La₃Sc₇Pt₄ (No. 12) / r2SCAN / real permittivity ε′ at 633 nm -4.3 / ε″(633 nm) 18
tricopper silicide (No. 194), (0001)-oriented surface, thickness t = 6.1 Å / LDA (remark: doubtful: it includes the strain energy of another functional's geometry) / surface energy γ 1.52 J/m2
gittinsite (CaZrSi₂O₇), point defect Vac_O, 2b (0 0.23 0.5), allowed μi giving the lowest defect E_form / r²SCAN with HSE06 band edges (remark: further charges may be stable) / formation energy (EF = Eg/2) -0.03 eV
alpha-PbO2-type germanium oxide, temperature: 300, grain: 20 / Boltzmann equation in r²SCAN / orientation-averaged phonon thermal conductivity at 300 K from r²SCAN Boltzmann transport calculations 28.91 W/m-K / minimum over directions of the lattice thermal conductivity κl at 300 K from r2SCAN Boltzmann transport 25.15 W/m-K / r2SCAN Boltzmann-transport lattice thermal conductivity anisotropy (highest/lowest direction) at 300 K 1.24 / mean fractional phonon linewidth at T = 300 K from r²SCAN Boltzmann transport calculations 0.86 % / off-diagonal fraction κOD/κL at 300 K (BTE, r2SCAN) 1.42 % / r2SCAN orientationally averaged lattice thermal conductivity κ_lat for 20 nm grains at 300 K 9.1 W/m-K; vs measured: GeO2 (P42/mnm): thermal conductivity = 52.9 W/(m K) (film, 1100 nm, along c, 300 K, time-domain thermoreflectance)
CaHf₇O₁₅ (No. 2) / r2SCAN / VB1–VB2 splitting 0.00 eV
RbBa₂ReN₄ (No. 31) / r2SCAN / formation energy from the elements -0.86 eV/atom
Y₆NiI₁₀ (No. 2) / r²SCAN+rVV10 / effective mass of electrons 0.77 mₑ
BrF₄·2HF (No. 7) / r²SCAN+rVV10 / formation energy from the elements -1.24 eV/atom